1. Cu2S2SeTe (Cmc2_1, no. 36): r²SCAN electron effective mass 0.83 m₀
2. Zr2Co (C2/m): r²SCAN formation energy from the elements -0.16 eV atom⁻¹ [lab value: Zr2Co (I4/mcm): formation enthalpy -79.19 kJ/mol, or -0.2736 eV/atom (298 K, direct synthesis calorimetry)]
3. NiO6Pa2 (Pnnm, no. 58): r2SCAN+U formation energy from the elements -3.27 eV atom⁻¹
4. GaSc2Te (Cmcm, no. 63): r²SCAN electric field gradient (EFG) V_zz at gallium nuclei 3.14 ×10²¹ V/m², Ga-site field-gradient asymmetry parameter 0.69, magnitude of C_Q(Ga) 13.0 MHz, highest Ga NQR frequency 6.98 MHz, electric field gradient (EFG) V_zz at tellurium nuclei 1.73 ×10²¹ V/m², Te-site field-gradient asymmetry parameter 0.86
5. chalcopyrite-type ZnSnSb2(110)/tetragonal HgCdTe2(100) [zincblende (110)], coincidence cell 2: r2SCAN+rVV10 interfacial work of separation 0.93 J/m^2, minimum distance across the interface 2.67 angstrom, interface dipole potential step 0.08 eV
6. GaLiO2 (P4_12_12, no. 92), wavelength: 193, thickness: 1200, diameter: 40, bias: 3, gap: HSE06, bands: semilocal: a photodiode's simulation (drift-diffusion, with HSE06's gap and AMSET on r2SCAN's bands) photodiode 3 dB bandwidth 20.47 GHz, QE at 193 nm 100 %, bandwidth × quantum efficiency 20.47 GHz, photodiode saturation current density 1720.0 A/cm²
7. CoNi4PdPt2Si4 (Amm2, no. 38), +1% (001) biaxial strain, out-of-plane dimension fixed: r²SCAN density of states within about 0.4 eV of the Fermi energy 0.355 states/eV per atom, elastic strain energy 3.402 meV/atom, average in-plane stress (σ_xx + σ_yy)/2 (tensile > 0) 4.349 GPa
8. As2HfTi2Zr (I4mm, no. 107), pressurized to 2.5 GPa: MACE-MPA-0 (machine-learned potential) volume 17.1 A^3/atom
9. Rb3PrNd2Te6 (C2/m): r2SCAN+rVV10 electron mass parallel to the b-axis 0.42 m₀, electron effective mass along a 0.42 m₀, electron effective mass perpendicular to the ab plane 0.72 m₀
10. TaVIr2 (P4/mmm): r²SCAN V spin moment magnitude (with SOC) 0.84 μ_B
11. (100) GeOSe2Sr surface (P2_12_12_1, no. 19), 4.6 Å thin film: HISS surface IP 6.50 eV
12. Pt3In3Ge4 (Im-3m), (111) surface: r²SCAN surface energy γ 0.67 J/m^2
13. BaNiUS4 (P-1): r²SCAN electron effective mass 2.30 m₀
14. tetragonal scheelite LuNbO4, Er on the Lu site, under the most favorable growth conditions for the defect: r2SCAN with HSE06 band edges (remark: further charges may be stable) formation energy ΔE_f with the Fermi level at the center of the bandgap 0.07 eV
15. K3S4V (Pnma, no. 62): r2SCAN+rVV10 K RMS displacement per axis at 298 K 0.166 angstrom, V RMS displacement per axis at 298 K 0.117 angstrom, S RMS displacement per axis at 298 K 0.150 angstrom
16. Cu2ZnInS4 (I-42m): r²SCAN mean Bader effective charge Q_B of Cu 0.61 e, mean Bader effective charge Q_B of Zn 0.94 e, mean Bader effective charge Q_B of In 1.32 e, mean Bader effective charge Q_B of S -0.87 e
17. orthorhombic AgAlO2: r²SCAN NLO coefficient d_powder 5.46 pm/V, maximum SHG coefficient d for parallel pump and harmonic polarizations 13.1 pm/V, Miller coefficient 0.235 pm/V
18. MgAlF5·2H2O (Imma): r²SCAN average Mg vibrational frequency ω_av 338 cm⁻¹, average Al vibrational frequency ω_av 459 cm⁻¹, average O vibrational frequency ω_av 399 cm⁻¹, average H vibrational frequency ω_av 1682 cm⁻¹, average F vibrational frequency ω_av 331 cm⁻¹
19. Ni4SnZn3 (I4/mmm, no. 139): r²SCAN Sn 5p electron count per atom (filled states) 3.5, barycentre of the filled part of the Sn 5p band referenced to the Fermi energy -4.55 eV
20. MnAl2Po4 (I-42m): r2SCAN+rVV10 shifted to the HSE06 gap theoretical absorption onset relative to the band gap 0.09 eV, direct-transition absorption onset at α = 10 × 10⁴ cm⁻¹ 2.26 eV, direct optical absorption coefficient α at λ = 589 nm 7.8 per μm, η_max of an ideal 0.5 μm thick solar cell (direct transitions only) 29.7 %
21. K2PdS2 (Immm, no. 71), Sb on the Pd site, 1-in-7 replacement: r²SCAN theoretical largest eigenvalue gap in the neighborhood of the Fermi level 0.652 eV, theoretical electronic gap between occupied and empty levels 0.652 eV
22. Cu2GaAlTe2S2 (C2): HSE volume 23.0 A^3/atom
23. K3Ca2PtO6 (C2/m): r²SCAN Pt spin moment magnitude (with SOC) 0.14 μ_B, total spin moment (SOC included) 0.37 μB per formula unit
24. Al3NiRu2 (P4/mmm, no. 123), [001] axis strained uniaxially by -0.8%: MACE-MPA-0 (machine-learned potential) volume 13.1 A^3/atom
25. MgSiPAs (Cc): PBEsol+SOC electron effective mass 0.34 m₀
26. tetragonal BH4Na (P4_2/nmc, no. 137): vdW-DF-cx theoretical bandgap energy 6.29 eV
27. La2PtRh3Si4 (P-4m2, no. 115): r²SCAN mean Bader effective charge Q_B of La 1.58 e, mean Bader effective charge Q_B of Rh -1.15 e, mean Bader effective charge Q_B of Pt -1.30 e, mean Bader effective charge Q_B of Si 0.39 e
28. CaGa6Mg2 (P6/mmm, no. 191): r²SCAN bare plasma frequency ω_pl 6.74 eV, rms Fermi velocity ⟨v_F²⟩^(1/2) 10.0 ×10⁵ m/s, product of resistivity and mean free path 11.5 ×10⁻¹⁶ Ω m², ω_p,min 5.59 eV, Drude plasma energy (maximum over directions) 8.59 eV, ρλ along the most favorable axis 7.59 ×10⁻¹⁶ Ω m²
29. Nb2Re2STe7 (P3m1, no. 156): r2SCAN+rVV10 volumetric mass density 8.018 g/cm^3, mean NN distance 2.698 angstrom, lattice parameter along the a axis 3.615 angstrom, lattice parameter c 27.14 angstrom, mean first-shell distance at the Nb site 2.698 angstrom
30. MgSe6Y5 (C2/m, no. 12): r²SCAN formation energy from the elements -1.89 eV atom⁻¹
31. CrPdPt2 (P4/mmm): r²SCAN Cr 3d PDOS at E_F (states/eV/Cr atom) 1.20, Pd 4d PDOS at E_F (states/eV/Pd atom) 1.18, Pt 5d PDOS at E_F (states/eV/Pt atom) 1.09
32. HfIrMnRh (F-43m, no. 216): r²SCAN slope of ln(magnetic moment) vs. ln(volume) 0.40, B 201 GPa